Calculated properties

| compound | space group | case | method | cell volume per atom [Å^3/atom] | measured |
|---|---|---|---|---|---|
| AlVO4 | Cmm2 | - | r²SCAN+U | 9.4 | - |
| RbSbS3 | P21 | - | r²SCAN+rVV10 | 29.3 | - |
| Hf2Sb | Fmmm | - | MACE-MPA-0 (machine-learned potential) | 22.1 | - |
| Co2Pt2Ni3 | C2/m | - | r²SCAN | 12.1 | - |
| Mg2PtPd3 | Cmmm | - | r²SCAN | 15.4 | - |
| brannerite-type ZnV2O6 | C2/m | - | r²SCAN | 11.1 | ZnV2O6 (C2): volume = 11.07 Å³/atom (diffraction) |
| Re7Os | Fm-3m | - | r²SCAN | 14.7 | - |
| TaInS2 | P-6m2 | - | r²SCAN | 20.9 | - |
| MgIn4Sn2Te5I4 | P3m1 | - | r²SCAN | 37.8 | - |
| θ-CuAl2 | I4/mcm | - | vdW-DF2 | 15.8 | volume = 14.96 Å³/atom (diffraction) |
| Ba3(PO4)2 | R-3m | - | r²SCAN | 14.7 | volume = 14.64 Å³/atom (diffraction) |
| VReAs | P4/nmm | - | optPBE-vdW | 16.2 | - |
| MoIr3 | P63/mmc | -1.2% biaxial strain in the (11-20) plane | OFR2 | 14.1 | unstrained MoIr3 (P63/mmc): volume = 14.29 Å³/atom (diffraction) |
| TaNbC | P-1 | - | HSE | 13.8 | - |
| K3Ag2Zr4F23 | P21/c | - | r²SCAN | 13.9 | volume = 13.86 Å³/atom (diffraction) |
| Cs6Au5H | C2/m | - | r²SCAN | 45.6 | - |